Calculated properties

PBEsol gives SbAsP₆ in R3 a shear sound speed (polycrystalline) of 2.113 km/s and a Debye temperature from elastic constants of 256.6 K.

PBEsol gives VTa₅Pt₂ in P-4m2 a shear sound speed (polycrystalline) of 2.489 km/s and a Debye temperature from elastic constants of 326.0 K.

PBEsol gives Ag₂Zn₂AlGaTe₆ in P1 a shear sound speed (polycrystalline) of 1.836 km/s and a Debye temperature from elastic constants of 198.8 K.

PET-OMat-S (machine-learned potential) predicts that Ti₂Co₄GaAl in I-4m2 has a shear sound speed (polycrystalline) of 3.257 km/s and a Debye temperature from elastic constants of 467.0 K.

MACE-MPA-0 (machine-learned potential) predicts that W₅TaMo₃ in Imm2 has a shear sound speed (polycrystalline) of 2.928 km/s and a Debye temperature from elastic constants of 386.5 K.

PBEsol predicts that SrCa2Te3 in Immm has a shear sound speed (polycrystalline) of 2.265 km/s and a Debye temperature from elastic constants of 233.6 K.

PBEsol predicts that alpha-diplatinum silicide has a shear sound speed (polycrystalline) of 2.136 km/s and a Debye temperature from elastic constants of 288.6 K.

HSE06 predicts that ZnFe₂O₄ (zinc ferrite) in Imma has a shear sound speed (polycrystalline) of 3.706 km/s and a Debye temperature from elastic constants of 563.3 K. Experiment gives ZnFe2O4 (Fd-3m) a transverse speed of sound of 3.743 km/s (Hill average of ultrasonic elastic constants of Li et al.) and a Debye temperature of 518.8 K (single crystal, from elastic constants, from ultrasonic elastic constants of Watanabe et al.).

PBEsol gives InAl3As3Sb in P3m1 a shear sound speed (polycrystalline) of 2.677 km/s and a Debye temperature from elastic constants of 301.3 K.